{"compound": "AcCd₂F₈K", "space_group": "No. 119", "method": "HSE06", "calculated E_gap [eV]": 6.4}
{"compound": "As₄Li₆LuY", "space_group": "No. 12", "system": "(100) plane strained biaxially by +3%, remaining dimensions unchanged", "method": "WC", "calculated E_gap [eV]": 0.1}
{"compound": "Pb₅Si₃", "space_group": "No. 8", "method": "HSE06", "calculated E_gap [eV]": 0.0}
{"compound": "barium indium tantalate", "space_group": "No. 225", "system": "start: r²SCAN", "method": "GW (G0W0@r2SCAN)", "calculated E_gap [eV]": 6.4}
{"compound": "BrIP₂Sr₄", "space_group": "No. 166", "method": "HSE06", "calculated E_gap [eV]": 2.2}
{"compound": "Au₂Cu₅Pd", "space_group": "No. 139", "method": "r2SCAN", "calculated E_gap [eV]": 0.0}
{"compound": "Sc2InGaO6", "space_group": "P-3m1", "method": "mBJ", "calculated E_gap [eV]": 4.2}
{"compound": "lead selenide", "space_group": "No. 139", "method": "HSE06", "calculated E_gap [eV]": 1.0, "lab value": "PbSe (halite, Fm-3m): band gap = 0.27 eV"}
{"compound": "MgRh₅", "space_group": "No. 155", "system": "biaxially strained by +2.4% in the (0001) plane", "method": "HSE06", "calculated E_gap [eV]": 0.0}
{"compound": "AcGaNpO₆", "space_group": "No. 149", "method": "HSE06", "calculated E_gap [eV]": 3.6}
{"compound": "CrMnTa₂", "space_group": "No. 225", "method": "HSE06", "calculated E_gap [eV]": 0.0}
{"compound": "Al₂RuZr", "space_group": "No. 216", "method": "WC", "calculated E_gap [eV]": 0.3}
{"compound": "BTe", "space_group": "No. 42", "method": "CAM-B3LYP", "calculated E_gap [eV]": 4.7}
{"compound": "(010)-oriented AuCs₂O₄Pd surface", "space_group": "No. 38", "system": "10.4 Å thin film", "method": "HSE06", "calculated E_gap [eV]": 0.0}
{"compound": "double perovskite tricalcium tungstate", "method": "HSE06", "calculated E_gap [eV]": 4.7, "lab value": "band gap = 3.6 eV (powder, diffuse reflectance)"}
{"compound": "SrCaCuO3", "space_group": "C2/m", "method": "HSE06", "calculated E_gap [eV]": 3.1}
{"compound": "MgMnZn2N", "space_group": "P4/mmm", "method": "LDA", "remark": "not the ground state", "calculated E_gap [eV]": 0.0}
{"compound": "As₄In₄Te₅Zn₅", "space_group": "No. 36", "method": "HSE06", "calculated E_gap [eV]": 1.1}
{"compound": "BrFGe", "space_group": "No. 33", "method": "DD-r2SCANH with spin-orbit coupling", "calculated E_gap [eV]": 5.6}
{"compound": "CuFeO₃SSr₂", "space_group": "No. 129", "method": "PBEsol+DMFT", "calculated E_gap [eV]": 1.7}
{"compound": "AgBiBr₄", "space_group": "No. 10", "method": "r2SCAN+rVV10", "calculated E_gap [eV]": 1.7}
{"compound": "As₄CdGa₂Sn", "space_group": "No. 121", "method": "EV93", "calculated E_gap [eV]": 0.3}
{"compound": "As₄CdMgSi₂", "space_group": "No. 82", "method": "DD-PBE0", "calculated E_gap [eV]": 1.7}
{"compound": "Ce3CuSi2", "space_group": "Pnma", "method": "r2SCAN", "calculated E_gap [eV]": 0.0}
{"compound": "F₆GeLiTl", "space_group": "No. 149", "method": "HSE06", "calculated E_gap [eV]": 6.2}
{"compound": "Al₃Ir₃Ni₂Ti₂", "space_group": "No. 99", "method": "HSE06", "calculated E_gap [eV]": 0.0}
{"compound": "orthorhombic perovskite terbium scandate", "method": "HSE06+D3", "remark": "4f levels left out", "calculated E_gap [eV]": 6.4, "lab value": "TbScO3 (Pnma): optical gap = 5.61 eV (extrapolated as a direct edge, at an unstated temperature, by spectroscopic ellipsometry, on a film)"}
{"compound": "AsAuF₆", "space_group": "No. 225", "method": "PBEsol", "remark": "doubtful: the gap is so narrow that the bands may be crossed or inverted", "calculated E_gap [eV]": 0.1}
{"compound": "AuCuNi₂Sn₄", "space_group": "No. 162", "method": "HSE06", "calculated E_gap [eV]": 0.0}
{"compound": "Bi₂Pb₂S₅", "system": "two-dimensional crystal, untwisted bilayer, S over a subsurface S site of the other layer", "method": "r2SCAN+rVV10", "calculated E_gap [eV]": 1.1}
{"compound": "Tl2CrO4", "space_group": "C2/m", "method": "r2SCAN", "calculated E_gap [eV]": 2.4}
{"compound": "Cu₅Mg", "space_group": "No. 65", "method": "PBEsol", "calculated E_gap [eV]": 0.0}